Simulation summary

| Crystal | Symmetry | Theory | Constant-volume heat capacity at 50 K [J/(mol K)] | Constant-volume heat capacity at 100 K [J/(mol K)] | Constant-volume heat capacity at 200 K [J/(mol K)] | Constant-volume heat capacity at 298 K [J/(mol K)] | Constant-volume heat capacity at 600 K [J/(mol K)] | Constant-volume heat capacity at 1000 K [J/(mol K)] | observed |
|---|---|---|---|---|---|---|---|---|---|
| UO3 | P212121 | r²SCAN | 15.6 | 38.0 | 65.6 | 78.8 | 93.2 | 97.2 | UO3 (γ, orthorhombic, Fddd): heat capacity 19.52 cal/(mol K) (298 K) |
| LiUN2 | I41/amd | r²SCAN | 11.2 | 32.8 | 66.0 | 80.8 | 94.4 | 97.6 | - |
| Zr3In | Pm-3m | r²SCAN | 34.4 | 72.4 | 91.6 | 96.0 | 98.8 | 99.6 | - |
| Ba2Cu2O3 | C2/m | r²SCAN | 57.4 | 102.9 | 137.2 | 151.9 | 167.3 | 171.5 | - |
| V2AlC MAX phase | - | r²SCAN | 4.0 | 25.2 | 58.8 | 75.2 | 92.0 | 96.8 | - |
| TiO2-B | - | r²SCAN | 4.8 | 18.9 | 42.3 | 54.9 | 68.4 | 72.3 | TiO2 (phase not stated): heat capacity 55.48 J/(mol K) (298 K) |
| Cd2B2O5 | P-1 | r²SCAN | 33.3 | 72.9 | 119.7 | 147.6 | 190.8 | 209.7 | - |
| SrMg14FeO16 | Pmmm | r2SCAN+U | 35 | 186 | 477 | 614 | 746 | 778 | - |
| NdAl3(BO3)4 | R32 | r²SCAN | 22 | 82 | 208 | 292 | 414 | 462 | - |
| Ba2InO3F | P4/nmm | r²SCAN | 49.0 | 96.6 | 137.9 | 154.0 | 168.7 | 172.2 | - |
| Sr2Ni(BO3)2 | C2/m | r2SCAN+U | 29 | 87 | 153 | 188 | 239 | 260 | - |
| Ba3AlP3 | Cmce | r2SCAN+rVV10 | 64.4 | 112.7 | 151.2 | 162.4 | 171.5 | 173.6 | - |
| rocksalt RbI | Fm-3m | r2SCAN+rVV10 | 38.0 | 46.4 | 49.0 | 49.4 | 49.8 | 49.8 | heat capacity 53.2 J/(mol K) (298.15 K, evaluated compilation) |
| CuMnP2S6 | C2 | r2SCAN+rVV10 | 55 | 121 | 187 | 214 | 239 | 246 | - |
| RbTlMgF4 | I4mm | r²SCAN | 51.8 | 96.6 | 140.7 | 156.8 | 170.1 | 172.9 | - |
| MgZrCl6 | P-31c | r2SCAN+rVV10 | 57.6 | 116.8 | 168.0 | 184.0 | 195.2 | 198.4 | - |